First-principles data

Within r2SCAN, Ca3MgZn (Cmcm) is found to have a formation energy from the elements of -0.09 eV per atom.

Within PBE+D3, cementite (iron carbide) (Pnma) is found to have a formation energy from the elements of 0.02 eV per atom. When it is measured, the formation enthalpy is 25.1 kJ/mol (298 K).

Within r2SCAN, Ba4YCuW2O12 (P4/mmm) is found to have a formation energy from the elements of -2.86 eV per atom.

orthorhombic LaScO3 (Pnma) was studied in HSE06, where its formation energy from the elements equals -3.68 eV per atom.

Within HSE06, SnZrPb2O7 (C2) is found to have a formation energy from the elements of -1.48 eV per atom.

thallium(I) telluride (Tl2Te) (P-3m1) was studied in r2SCAN+rVV10, where its formation energy from the elements equals -0.32 eV per atom. As measured, Tl2Te (C2/c) has a formation enthalpy of -92 kJ/mol (298 K).

Ta6VW5 (Immm) was studied in r2SCAN, where its formation energy from the elements equals -0.09 eV per atom.

C2H7IN6 (Pna21) was studied in r2SCAN+rVV10, where its formation energy from the elements equals -0.02 eV per atom.

Within r2SCAN, tin(IV) fluoride (SnF4) (I4/mmm) is found to have a formation energy from the elements of -2.62 eV per atom. Measurements on it find a formation enthalpy of -1171 kJ/mol.

PdPtB (Cm) was studied in TM (remark: doubtful: it includes the strain energy of another functional's geometry), where its formation energy from the elements equals -0.25 eV per atom.

Within r2SCAN, Fr2RaP2O6 (R-3m) is found to have a formation energy from the elements of -2.54 eV per atom.

Within r2SCAN, ZrNi2Al5 (I4/mmm) is found to have a formation energy from the elements of -0.62 eV per atom.

Within HSEsol, C15 HfCo2 (Fd-3m) is found to have a formation energy from the elements of -0.16 eV per atom. In the lab, it shows a formation enthalpy of -118 kJ/mol (by direct synthesis calorimetry).

Within r2SCAN, CrFe2Cu (I4/mmm) (remark: doubtful) is found to have a formation energy from the elements of 0.17 eV per atom.

ZnAl2Se4 (Pm) was studied in r2SCAN+rVV10, where its formation energy from the elements equals -0.92 eV per atom.

Within r2SCAN, Fe6GeB2 (Immm) is found to have a formation energy from the elements of -0.09 eV per atom.

CeThO4 (P-3m1) was studied in r2SCAN+rVV10, where its formation energy from the elements equals -3.94 eV per atom.

HfZr4N5 (R-3m) was studied in PBEsol, where its formation energy from the elements equals -1.93 eV per atom.

Within r2SCAN+rVV10, Na2CdTe2 (Cmc21) is found to have a formation energy from the elements of -0.89 eV per atom.

Within HSE06, ScHfN (P3m1) is found to have a formation energy from the elements of -1.29 eV per atom.

Within PBE, CsBiGeS4 (P21/c) is found to have a formation energy from the elements of -0.66 eV per atom.

Within r2SCAN+rVV10, Ca2LaRu2O7 (Cmc21) is found to have a formation energy from the elements of -2.44 eV per atom.

Within r2SCAN, dimolybdenum nitride (Mo2N) (R-3m) is found to have a formation energy from the elements of -0.30 eV per atom. Measurements on Mo2N (I41/amd) find a formation enthalpy of -69.61 kJ/mol (powder, 298 K, combustion calorimetry).

KZn4As2P (P4/mmm) was studied in r2SCAN, where its formation energy from the elements equals -0.40 eV per atom.

ZnCo4Se8 (F-43m) was studied in r2SCAN, where its formation energy from the elements equals -0.37 eV per atom.

Li2CdSnSe4 (Pna21) was studied in r2SCAN+rVV10, where its formation energy from the elements equals -0.91 eV per atom.

Li2InGaO4 (I-4) was studied in LDA (remark: doubtful: it includes the strain energy of another functional's geometry), where its formation energy from the elements equals -2.05 eV per atom.

sodium zinc orthosilicate (Na2ZnSiO4) (Pc) was studied in r2SCAN, where its formation energy from the elements equals -2.35 eV per atom.

C16H14S4 (P21/c) was studied in r2SCAN+rVV10, where its formation energy from the elements equals 0.03 eV per atom.

Within r2SCAN, Ti2FeGe2 (C2/m) is found to have a formation energy from the elements of -0.47 eV per atom.

Within MS-PBEl, Ir3PtNi2 (P3m1) (remark: doubtful: it includes the strain energy of another functional's geometry) is found to have a formation energy from the elements of 0.07 eV per atom.

Ca11AgCo8Ge12O48 (C2) was studied in r2SCAN+U, where its formation energy from the elements equals -2.17 eV per atom.